Compound	Symmetry	System	Theory	Remark	Result	lab value
Y4Ge2Sb	I-42d, tetragonal	-	r2SCAN meta-GGA	-	v_F 1.92 10⁵ m/s	-
TlMg4Sb3	P4/mmm, tetragonal	-	HSE06 hybrid DFT	-	computed E_g 0.51 eV	-
CoThSi2	Cmcm, orthorhombic	-	r2SCAN meta-GGA	-	density 8.39 g/cm3; energy relative to competing phases -25 meV per atom; cohesive energy 5.77 eV per atom; density of states at the Fermi level 0.50 per eV per atom	-
Hg3Sr2Ba	P-3m1, trigonal	-	PET-OMAD-S (machine-learned potential)	-	ΔH_f -0.56 eV per atom	-
CaCs4F6	R-3m, rhombohedral	-	r2SCAN meta-GGA	-	cell volume per atom 25.3 Å3/atom	-
Pa8Ni6Sn	R-3	-	r2SCAN meta-GGA	-	ΔH_f -0.28 eV per atom	-
h-Al2Ti	-	-	DFT (PBE)	-	ΔH_f -0.43 eV per atom	-
SrCuP	P63/mmc	-	DFT (PBE)	-	density of electronic states g(E) within roughly 0.2 eV on either side of the Fermi level 0.114 states/eV per atom	-
cubic sodium antimonate	Fd-3m, cubic	-	r2SCAN meta-GGA	-	strongest IR peak position 694 cm-1; I_IR of the most intense line 1428 km/mol per formula unit; total IR intensity per unit volume 47.30 km/mol per Å³; IR intensity ratio I_max/ΣI 45 %; ω_max(Γ) without LO-TO splitting 823 cm-1	-
O1-NiO2	P-3m1	-	vdW-DF	-	cell volume per atom 10.6 Å3/atom	-
PaTlK2Te4	I-42m, tetragonal	-	r2SCAN+rVV10	-	energy relative to competing phases 193 meV per atom	-
B1 potassium bromide	-	at 6 GPa	r2SCAN+D3(BJ)	-	cell volume per atom 28.4 Å3/atom	KBr (Fm-3m) at ambient pressure: volume 35.69 Å³/atom (diffraction)
zinc orthotitanate (Zn2TiO4)	Imma, orthorhombic	-	r2SCAN meta-GGA	-	density 5.34 g/cm3; cohesive energy 5.05 eV per atom	Zn2TiO4 (spinel, Fd-3m): density 5.12 g/cm³
Pd2Pt2GeSi3	Pm, monoclinic	-1% biaxial strain in the (001) plane	DFT (PBE)	-	cell volume per atom 15.5 Å3/atom	-
sodium–oxygen complex in GaN	-	-	VASP (PBE+U)	-	defect level (VBM = 0) 1.147 eV; energy barrier for hole capture 0.357 eV; base-10 logarithm of the hole capture coefficient -8.55 cm³/s; radiative electron-capture coefficient C_n 0.145 10⁻¹³ cm³/s	-
CuYTeSe	P3m1, trigonal	-	r2SCAN meta-GGA	-	density 5.89 g/cm3; cohesive energy 4.41 eV per atom	-
rubidium tetrachlorochromate(II) (Rb2CrCl4)	P21/c, monoclinic	-	r2SCAN+rVV10	-	cell volume per atom 29.6 Å3/atom	Rb2CrCl4 (I4/mmm): volume 29.78 Å³/atom (diffraction)
zinc blende cobalt(II) oxide	-	-	HSE06 hybrid DFT	-	computed smallest valence-to-conduction band separation at the same k-point 2.52 eV	-
CaPt5	P6/mmm	-	PET-OMAD-S (machine-learned potential)	without LO-TO splitting	top zone-centre optical mode 237 cm-1	-
Pd2MnHf	I4/mmm, tetragonal	-	r2SCAN meta-GGA	-	density 11.43 g/cm3; energy relative to competing phases 48 meV per atom; cohesive energy 5.04 eV per atom; density of states at the Fermi level 0.34 per eV per atom	-
La3Mg	Pm-3m, cubic	-	DFT (PBE)	-	density of electronic states g(E) within roughly 0.2 eV on either side of the Fermi level 1.318 states/eV per atom	-
AlBNP	P3m1, trigonal	+0.8% biaxial strain in the (0001) plane	DFT (PBEsol)	-	lowest Γ-point phonon frequency excluding acoustic modes (imaginary reported as negative) 177.0 cm-1; mean phonon thermal conductivity κ_ph at a temperature of 300 K 178.9 W/(m·K); lattice thermal conductivity κ_⊥ (normal to c) at room temperature 208.4 W/(m·K); lattice thermal conductivity κ_L along c at room temperature 119.8 W/(m·K); Tr(κ_L)/3 at room temperature with zero isotopic mass variance 182.8 W/(m·K)	-
AlInP2	P-4m2, tetragonal	-	PBEsol+SOC	-	computed smallest direct gap 1.625 eV	Al0.5In0.5P (alloy, F-43m): smallest direct gap 2.61 eV (film, 6e+17 carriers per cm³, p-type cladding layer in laser structure, photoreflectance)
HfPtSi	P4/nmm	-	r2SCAN meta-GGA	-	cell volume per atom 16.5 Å3/atom	HfPtSi (Pnma): volume 15.91 Å³/atom (diffraction)